Computed values

rock-salt NaF [Fm3̄m]
functional: DFT-LDA
arithmetic mean of the Voigt and Reuss shear moduli: 37.95 GPa
VRH-averaged elastic modulus E: 94.85 GPa
single-crystal elastic constant C11: 138.2 GPa
single-crystal elastic constant C12: 25.60 GPa
single-crystal elastic constant C44: 28.99 GPa
measured: shear modulus 31.4 GPa, Young's modulus 77 GPa (polycrystal, 298 K), C11 97.3 GPa (298 K, ultrasonic pulse superposition), C12 24 GPa (NaCl type, single crystal, 298 K), C44 28.1 GPa (295 K)